## Ca2ThSi8O20 (I422, no. 97), T = 300 K
DFT-r2SCAN results
cubic anharmonic force as a percentage of the harmonic force at classical thermal displacements: 13

## FeCo3Ge (001) (Cmcm, no. 63), 4.0 Å thick film
MS-B86bl results
density of electronic states g(E) within roughly 0.2 eV on either side of the Fermi level: 0.773 states/eV per atom
highest spin moment of any atom: 3.026 μ_B

## PbY2NpO8 (Cmmm, no. 65)
DFT-r2SCAN results
magnetic moment: 0.00 Bohr magnetons per atom

## vanadium monotelluride (VTe) (R-3m, no. 166)
r2SCAN+rVV10 results
volume: 23.2 Å³ per atom
lab value: VTe (P63/mmc): volume = 20.61 Å³/atom (diffraction)

## HfSi2C3 (Imm2, no. 44), Lu dopant on a Hf site, sublattice concentration 1/9
r2SCAN+rVV10 results
total spin moment ms of the cell: 0.999 μ_B
highest spin moment of any atom: 0.187 μ_B

## ScI3 (R-3)
r2SCAN+rVV10 results
layer exfoliation energy: 12.6 meV Å⁻²
energy of exfoliation: 70 meV/atom
ionization potential of the 2D sheet: 6.52 eV

## pseudowollastonite (calcium metasilicate) (C2/c, no. 15), Si self-interstitial, at the chemical potential limit most favorable to the defect
r2SCAN with HSE06 band edges results
remark: further charges may be stable
formation energy (EF = Eg/2): 2.23 eV

## RbTl(HF2)2 (I422, no. 97)
r2SCAN+SOC results
hole-band spin splitting: 0.00 meV
spin splitting ΔCB: 35 meV
k-linear conduction-band spin-splitting coefficient: 0.28 eV Å

## Pt8Al (Cmmm), (191) surface
DFT-r2SCAN results
Ead (intact H2O, r2SCAN): -0.76 eV

## AlBNP (Pmc2_1, no. 26)
LMBJ results
theoretical bandgap: 1.73 eV

## 2H-aluminum nitride, C dopant on a N site paired with an Y dopant on an Al site
DFT-HSE06 results
remark: C_N–Y_Al(+4) may not be converged
E(3+/4+) - E_VBM: 0.37 eV
E_CBM - E(3+/4+): 5.22 eV

## AgMg2GaTe4 (I-42m, no. 121), Ag antisite on the Mg site, at the chemical potential limit most favorable to the defect
r2SCAN+rVV10 with HSE06 band edges results
formation energy (EF = Eg/2): 0.13 eV